Q: What does DFT (r2SCAN) give for NaLaSiS4 (P21)?
A: The b-axis electron effective mass is 1.5 mₑ, the conduction-band effective mass at 15° from [10−1] is 2.1 mₑ and the conduction-band effective mass at 3° from [101] is 4.2 mₑ.

Q: What does DFT (r2SCAN) give for B2 TiOs (Pm-3m)?
A: The superconducting critical temperature Tc at μ* = 0.10 is 0.00 K and the superconducting critical temperature Tc at μ* = 0.16 is 0.00 K.

Q: What does DFT (r2SCAN) give for Sc5ZrIr6 (Immm)?
A: The partial DOS of Sc 3d states at EF per eV and Sc atom is 0.22, the partial DOS of Zr 4d states at EF per eV and Zr atom is 0.35 and the partial DOS of Ir 5d states at EF per eV and Ir atom is 0.64.

Task: estimate the MS-PBEl result for fluorite-type LaH2 (+2% (110) biaxial strain).
Answer: calculated energy gap 0.00 eV
In the lab, unstrained LaH2 (Fm-3m) shows a band gap of 0 eV (metallic, no gap).